Task: estimate the r2SCAN + SOC result for electrons in anorthite (CAS2) (P1̄).
Answer: Seebeck coefficient at room temperature and a carrier concentration of 1e+18 cm⁻³ -398 μV/K, Seebeck coefficient at room temperature and a carrier concentration of 1e+19 cm⁻³ -207 μV/K and Seebeck coefficient at room temperature and a carrier concentration of 1e+20 cm⁻³ -64 μV/K

Q: What does PBE+D3 give for tetragonal perovskite barium titanate?
A: The V/N is 12.9 Å³ per atom.
Experiment gives it a volume of 12.86 Å³/atom (diffraction).

Task: estimate the r2SCAN result for HfTi₂C₃ (P3̄m1).
Answer: ε″ (interband, 0.5 eV) 30, ε″ (interband, 0.75 eV) 32, ε″ (interband, 1 eV) 26, ε″ (interband, 1.25 eV) 21, ε″ (interband, 1.5 eV) 18 and ε″ (interband, 2 eV) 15

Q: What does r2SCAN+rVV10 give for AgMg₂GaTe₄ (I4̄2m) (for T = 300 K)?
A: The median mean free path (MFP) of heat-conducting phonons is 76 nm, the median velocity of the phonons responsible for heat conduction is 1.6 km/s and the median lifetime of the phonons responsible for heat conduction is 46 ps.

Task: estimate the r2SCAN+U+rVV10 result for BaFe₂I₈ (C2/m).
Answer: number of electrons in occupied 5p states per Ba atom 6.0, occupied Ba 5p band center relative to the valence band maximum -12.75 eV, number of electrons in occupied 3d states per Fe atom 6.1, occupied Fe 3d band center relative to the valence band maximum -5.45 eV, number of electrons in occupied 5p states per I atom 5.5 and occupied I 5p band center relative to the valence band maximum -1.40 eV

Task: estimate the r2SCAN and r2SCAN+rVV10 result for gallium(III) selenide (Ga₂Se₃) (C2/m).
Answer: total (electronic + ionic) dielectric constant 10.7

Q: What does r2SCAN+rVV10 give for C₁₉H₁₈O₃ (P1̄)?
A: The V/N is 9.0 Å³ per atom.

Q: What does r2SCAN+U give for AgCuInF₆ (C2/c)?
A: The net magnetic moment μ is 0.00 μB per atom.

Task: estimate the r2SCAN+U result for KV₂(P₂O₇)₂ (P1̄).
Answer: number of electrons in occupied 2p states per O atom 5.0 and barycentre of the filled part of the O 2p band referenced to the Fermi energy -4.70 eV

Q: What does r2SCAN+rVV10 give for Mg₂ZnAs₂ (Fdd2)?
A: The net magnetic moment μ is 0.00 μB per atom.

Q: What does r2SCAN give for LiAcPt₂Sn₂ (P3̄m1)?
A: The Bader partial charge averaged over Li sites is 0.87 e, the Bader partial charge averaged over Ac sites is 1.82 e, the Bader partial charge averaged over Pt sites is -1.62 e and the Bader partial charge averaged over Sn sites is 0.28 e.

Task: estimate the r2SCAN result for CaZn₁₁ (I4₁/amd).
Answer: elastic stiffness C11 162 GPa, elastic stiffness C12 45.4 GPa, elastic stiffness C13 45.4 GPa, elastic stiffness C33 169 GPa, elastic stiffness C44 56.6 GPa and elastic stiffness C66 41.8 GPa